First-principles data

Within r²SCAN+D3(BJ), Mg2Ag2AsP (P4mm) (1 + 1 superlattice) is found to have an E_f of -0.4 eV/atom.
Within rVV10, rock-salt LiCl is found to have an E_f of -2.0 eV/atom. When LiCl (Fm-3m) is measured, the formation enthalpy is -408.3 kJ/mol (at 298 K).